[G0W0 from r2SCAN] B3 BeTe, start: r²SCAN: smallest direct quasiparticle gap from G0W0 on top of r2SCAN = 5.02 eV, Eg,dir − Eg (G0W0 on r2SCAN) = 1.91 eV; vs expt.: smallest direct gap = 4.1 eV (298 K)
[G0W0 from r2SCAN] SiP in P42/m: smallest direct quasiparticle gap from G0W0 on top of r2SCAN = 1.62 eV, Eg,dir − Eg (G0W0 on r2SCAN) = 0.48 eV; vs expt.: SiP (Cmc21): band gap = 1.71 eV